Calculated properties

With r2SCAN+U, we obtain for perovskite yttrium manganate an electron density of states mass of 2.1 m_e, an effective density of conduction states at 300 K of 7.7e+19 per cm³, a distance to the next conduction band of its spin of 0.44 eV, a distance to the conduction bottom of the other spin of 1.92 eV, a hole mass of 2.6 m_e and a hole density of states mass of 2.8 m_e.
With r2SCAN, we obtain for tetragonal CoAg$_{7}$ [I4/mmm, no. 139] a magnetic moment of 0.00 μB per atom.
Calculations on tetragonal Mg$_{4}$RhNi [I422, no. 97] with r2SCAN yield a resistivity from phonons at 300 K (in the basal plane) of 6.409 μΩ cm, a resistivity from phonons at 300 K (along c) of 14.08 μΩ cm, an electron-phonon coupling constant λ of 0.215 and an electrons' mean free path at 300 K of 16.56 nm.
Calculations on VFeCo4Ga2 [P4/mmm] with r2SCAN yield a density of 8.56 g/cm³, an energy above competing phases of 5 meV/atom, a cohesive energy of 4.52 eV/atom and a states at Fermi level of 0.38 per eV per atom.
With r2SCAN+U+rVV10, we obtain for monoclinic Tl$_{2}$Co$_{3}$F$_{8}$ [C2/m, no. 12] an electron effective mass of 1.30 electron masses.
Calculations on monoclinic GeAsSe [C2/m, no. 12] with rev-vdW-DF2 yield a volume of 25.0 Å³ per atom. In the lab, GeAsSe (Pnna) shows a volume of 24.94 Å³/atom (diffraction).
With r2SCAN+rVV10, we obtain for GaSb(110) [F-43m] on top of CuInTe$_{2}$(110) [I-42d] a work of separation of 1.10 J/m², a shortest distance across of 2.53 Å and an interface dipole of -0.0286 eV.
Calculations on triclinic C$_{16}$H$_{17}$ClN$_{2}$O$_{4}$ [P-1, no. 2] with r2SCAN+rVV10 yield an energy above hull of 238 meV/atom, a cohesive energy of 4.88 eV/atom and a density of 1.49 g/cm³.
With MS0, we obtain for the point defect Cl$_\text{O}$ in rhombohedral LaCuO$_{3}$ (1 in 24) a density of states within about 0.4 eV of the Fermi level of 0.253 states/eV per atom.
With r2SCAN+rVV10, we obtain for the cubic Sc$_{2}$Mg$_{2}$O (111) surface [Fd-3m, no. 227] a surface energy of 1.04 J/m².
With r2SCAN with spin–orbit coupling, we obtain for positive charge carriers (holes) in orthorhombic Ba$_{2}$PdH$_{4}$ [Pnma, no. 62] a Seebeck coefficient at 900 K (doping 1e+18 per cm³) of 780 μV/K, a Seebeck coefficient at 900 K (doping 1e+19 per cm³) of 582 μV/K, a Seebeck coefficient at 900 K (doping 1e+20 per cm³) of 384 μV/K and a Seebeck coefficient at 900 K (doping 1e+21 per cm³) of 190 μV/K.
With r2SCAN+U+rVV10, we obtain for triclinic MnVCl$_{6}$ [P1, no. 1] a magnetisation of 0.38 T.
Calculations on interstitial O in Nd(IO3)3 [P21/c] with r2SCAN with HSE06 band edges (remark: 4f levels left out) yield a transition level above valence band (+2/+1) of 1.29 eV, a transition level below conduction band (+2/+1) of 3.62 eV, a transition level above valence band (+1/0) of 1.43 eV, a transition level below conduction band (+1/0) of 3.47 eV, a transition level above valence band (0/-2) of 2.40 eV and a transition level below conduction band (0/-2) of 2.50 eV.
Calculations on ThMg2 [Fd-3m] with r2SCAN yield an elastic constant (C11) of 86.4 GPa, an elastic constant (C12) of 33.6 GPa and an elastic constant (C44) of 17.5 GPa.
With Boltzmann equation in PET-MAD, on a structure that the potential relaxed and DFT didn't, we obtain for rhombohedral BaPbHf$_{2}$B$_{4}$O$_{12}$ [R-3, no. 148] (temperature: 300) a share of the lattice thermal conductivity that is tunnelling between modes at 300 K by the Boltzmann equation in a learned potential of 27.07 %, a share of the heat-carrying phonons' scattering that is by four-phonon collisions at 300 K by the Boltzmann equation in a learned potential of 18.2 %, a free path beyond which half of the heat is carried at 300 K by the Boltzmann equation in a learned potential of 4.7 nm, a lattice thermal conductivity along a at 300 K by the Boltzmann equation in a learned potential of 1.87 W/(m K), a lattice thermal conductivity along b at 300 K by the Boltzmann equation in a learned potential of 1.87 W/(m K) and a lattice thermal conductivity along c at 300 K by the Boltzmann equation in a learned potential of 1.19 W/(m K).
Calculations on rhombohedral In$_{2}$Al$_{2}$PAs$_{3}$ [R3m, no. 160] with SevenNet-0 (machine-learned potential) yield a lowest optical phonon at the zone centre (negative if imaginary) of 45.36 cm⁻¹.